GaCuMn, (11-20)-oriented film, ca. 8 Å thick by hybrid DFT (HSE06) => net magnetic moment μ 1.33 μ_B/atom
CoCeSb₂ (P4/nmm), under biaxial strain of +1.6% in the (110) plane, other dimensions fixed by DFT (PBEsol) => net magnetic moment μ 0.19 μ_B/atom
Ga₄Ni₄Ru₃FeMn₄ (P-43m) by AM05 => net magnetic moment μ 1.01 μ_B/atom
Au₃MoTe₄ (P-43m) by mBEEF => net magnetic moment μ 0.12 μ_B/atom
Ba₂SbBr (Fd-3m) by r²SCAN+rVV10 => net magnetic moment μ 0.00 μ_B/atom
scheelite NbCeO₄ by DFT (r2SCAN) (remark: the magnetic order is undecided) => net magnetic moment μ 0.17 μ_B/atom
Nb₂Ta₄Ca₃O₁₂ (Cmm2) by DFT (r2SCAN) => net magnetic moment μ 0.00 μ_B/atom
RuF₂Cl₂ (Cmmm), lattice fixed to that of RuF₂Br₂ by hybrid DFT (HSE06) => net magnetic moment μ 0.40 μ_B/atom
stranskiite (Zn₂CuAs₂O₈) by PBEsol+SOC => net magnetic moment μ 0.08 μ_B/atom
BaFe4O7 (P63/m) by r²SCAN+U => net magnetic moment μ 0.00 μ_B/atom
Fe2Ga2S5 (P-3m1), -1.2% uniaxial strain along [11-20] by rMS-RPBEl (remark: not the ground state) => net magnetic moment μ 0.87 μ_B/atom
La3YCo2 (C2/m) by DFT (r2SCAN) => net magnetic moment μ 0.06 μ_B/atom
TlFe2Br6 (C2) by r²SCAN+U+rVV10 => net magnetic moment μ 0.00 μ_B/atom
LaIn2 (Imma) by DFT (r2SCAN) => net magnetic moment μ 0.13 μ_B/atom
BaNiAl4 (Cmcm) by DFT (r2SCAN) => net magnetic moment μ 0.00 μ_B/atom
Ti4NiGe3 (I4/mcm) by DFT (r2SCAN) => net magnetic moment μ 0.41 μ_B/atom
AgPtAsO6 (P-31c) by DFT (r2SCAN) => net magnetic moment μ 0.00 μ_B/atom
Pt3P7 (R-3) by r²SCAN+rVV10 => net magnetic moment μ 0.00 μ_B/atom
Ca2NiAsN (P4/mmm) by DFT (r2SCAN) => net magnetic moment μ 0.02 μ_B/atom
TiAl3-type Pt₃V by r²SCAN0 => net magnetic moment μ 0.31 μ_B/atom [experimental value: saturation moment per atom = 0.025 μB (4.2 K, high-field magnetization to 150 kOe)]
Bi2MgO4 (C2/m) by DFT (r2SCAN) => net magnetic moment μ 0.00 μ_B/atom
CuSr₂Si₂O₇ (P-42₁m) by DFT (r2SCAN) => net magnetic moment μ 0.08 μ_B/atom
BeHg₃S₄ (I-42m) by DFT (r2SCAN) => net magnetic moment μ 0.00 μ_B/atom
Ga₃Co₂ (P-3m1) by DFT (r2SCAN) (remark: the magnetic order is undecided) => net magnetic moment μ 0.26 μ_B/atom
Sn₆Fe₃Ge (C2/m) by DFT (r2SCAN) => net magnetic moment μ 0.22 μ_B/atom
PdFe₃P₈ (P2/m) by DFT (r2SCAN) => net magnetic moment μ 0.08 μ_B/atom
OsLaCaO₆ (P312) by DFT (r2SCAN) => net magnetic moment μ 0.11 μ_B/atom
PdHg₂KF₈ (P-1) by DFT (r2SCAN) => net magnetic moment μ 0.00 μ_B/atom
spinel Fe₂MnO₄ (Fd-3m) by r²SCAN+U => net magnetic moment μ 0.71 μ_B/atom [experimental value: saturation moment per atom = 0.714 μB (spinel)]
In₃ZnSc₅ (P6₃/mcm) by DFT (r2SCAN) => net magnetic moment μ 0.00 μ_B/atom
Cu2ZnSiSeS3 (P1) by hybrid DFT (HSE06) => net magnetic moment μ 0.00 μ_B/atom
VKCs₂I₆ (Fm-3m) by DFT (PBEsol) => net magnetic moment μ 0.20 μ_B/atom